At the r2SCAN+rVV10 with HSE06 band edges level, chlorine on the oxygen site (Cl_O) in C₂H₁₀As₂N₂O₄ (#15) (8f position, fractional coordinates 0.2, 0.1, 0.2, with the compound's decomposition products as reservoirs) shows a defect formation energy at the valence band maximum (q = +1) of 0.10 eV, a defect formation energy at the valence band maximum (q = 0) of 2.15 eV and a defect formation energy at the valence band maximum (q = -1) of 4.28 eV.

According to DFT (r2SCAN), Ni₅PdAl₆ (#65) has a wavelength of the dip in R(λ) of 610 nm and a R_min at the reflectivity dip of 30 %.

At the r2SCAN+rVV10 shifted to the HSE06 gap level, β-CsSb (#14) shows a refractive index in the long-wavelength limit of 2.77, an electronic dielectric constant of 7.66, a real refractive index (589 nm) of 3.26, an optical birefringence (λ → ∞) of 0.580, a birefringence (λ = 589 nm) of 0.702 and a photon energy hν at the 1 per micron onset of direct absorption of 1.18 eV.

According to r2SCAN+rVV10, K₃NaCe₂S₆ (#12) has a mean K Bader volume of 21.1 Å³, a mean Na Bader volume of 9.6 Å³, a mean Ce Bader volume of 18.6 Å³ and a mean S Bader volume of 34.6 Å³.

At the MPB, on r2SCAN with the gap of HSE06 level, PbTi₂O₅ (#59) shows a shortest wavelength with anomalous dispersion in a waveguide of 616 nm.

At the hybrid DFT (HSE06) level, alpha-PbO2-type GeO₂ (#60) shows a calculated direct band gap of 3.98 eV and a calculated band-gap energy (incl. SOC) of 3.98 eV. When GeO2 (rutile, P42/mnm) is measured, the band gap is 4.68 eV (10 K, optical absorption) and the band gap is 4.68 eV.

At the DFT (r2SCAN) level, Mg₇ZnO₈ (#123) (temperature: 300) shows a κL,c(300 K) from DFT (r2SCAN) + phonon BTE of 19.15 W/m-K.

At the hybrid DFT (HSE06) level, Cs₂CaMnF₆ (#225) shows a calculated direct band gap of 6.13 eV.

At the DFT (r2SCAN) level, MgZn₄Se₅ (#156) shows a maximum Pockels coefficient r_max of 1.91 pm/V, a maximum electro-optic figure of merit n³r of 26.8 pm/V and a largest n³r divided by the dielectric constant along the field of 3.01 pm/V.

At the DFT (r2SCAN) level, Ba₃MgIr₂O₉ (#164) (calculated at 300 K) (remark: metallic, and in good metals electrons carry most of the heat; the lattice part leaves out scattering by electrons, so may be too high) shows a lattice thermal conductivity (kL) of 6.3 W/m-K, a lattice thermal conductivity κ_pure of isotopically pure material of 6.3 W/m-K, a κ_lat (grain size 100 nm) of 4.2 W/m-K, a thermal diffusivity of the lattice of 2.4 mm²/s, a constant-volume heat capacity of 2.59 MJ/(m³ K) and a specific-heat-weighted anharmonic phonon linewidth in percent of frequency of 2.1.

At the hybrid DFT (HSE06) level, Mg₂MnHfO₆ (#146) shows a maximum absolute site-projected moment within Mn spheres of 2.66 Bohr magnetons.

According to r2SCAN+rVV10, Td-WTe₂ (calculated at 600 K) has a phonon frequency at which cumulative κ_lat reaches 50% of the total of 41 cm-1 and a phonon frequency at which cumulative κ_lat reaches 90% of the total of 90 cm-1.